DFT results

HfVMo2N4 (P3m1) (under biaxial strain of +1% in the (0001) plane) was studied in r2SCAN meta-GGA (remark: doubtful: the average over energy may be far from the value at the Fermi level itself, and can even change the other way), where its D(E) averaged from about 0.2 eV below to about 0.2 eV above E_F equals 0.458 states/eV per atom.
FeReF6 (C2/m) was studied in r2SCAN+U, where its width of the fully spin-polarized energy window below the VBM equals 2.21 eV and its opposite-spin conduction band edge above the CBM equals 0.92 eV.
Within r2SCAN+rVV10, BaCuMgTe3 (Cmcm) is found to have a Te 5p orbital occupancy per atom of 5.1 and a centroid of the occupied Te 5p PDOS (E_F = 0) of -2.12 eV.
Within r2SCAN meta-GGA, a random mixed crystal of La3Ir0.5Ta0.5O7 (Cmcm) is found to have a mass density of 7.29 g/cc and a volume expansion relative to Vegard's rule of 0.4 %.
hexagonal PtSb (10-10)/cubic SrHg (100) was studied in r2SCAN+rVV10, where its separation work equals 1.57 J m-2, its smallest cross-interface atomic separation equals 2.99 angstrom and its contact potential across the interface equals 1.66 eV.
Within r2SCAN meta-GGA, a film of largely disordered ReY on HfO2 (remark: a learned potential made the glass) is found to have a separated-electrode WF of 2.940 eV and a work per unit area to separate the interface without relaxation of 4.251 J m-2.
Within HSE06 hybrid DFT, sinoite (disilicon dinitride oxide) (remark: without LO-TO splitting) is found to have a top zone-centre optical mode of 1089 1/cm.
Li2ScNpSe4 (P2/m) was studied in r2SCAN meta-GGA, where its width of the fully spin-polarized energy window below the VBM equals 1.63 eV and its opposite-spin conduction band edge above the CBM equals 0.23 eV.
C19H16F4O (P-1) was studied in r2SCAN+rVV10, where its ΔH_f equals -0.2 eV atom⁻¹.
Measurements on GaSb (zincblende, F-43m) at ambient pressure find a band gap of 0.81 eV (4 K). Within B3PW91, zinc-blende gallium antimonide (F-43m) (at a pressure of 3 GPa) is found to have a computed smallest direct gap of 1.375 eV.
CaY (R-3m) was studied in r2SCAN meta-GGA, where its d ln μ/d ln V of the magnetic moment μ equals -0.38 and its B equals 27.8 GPa.
V on Ga's site in GaVO4 (C2/m) (in the growth that favours it most) was studied in r2SCAN with HSE06 band edges, where its formation energy (charge +2, Fermi level at VBM) equals -4.63 eV, its formation energy (charge +1, Fermi level at VBM) equals -2.29 eV, its formation energy (charge 0, Fermi level at VBM) equals 0.12 eV and its formation energy (charge -1, Fermi level at VBM) equals 3.03 eV.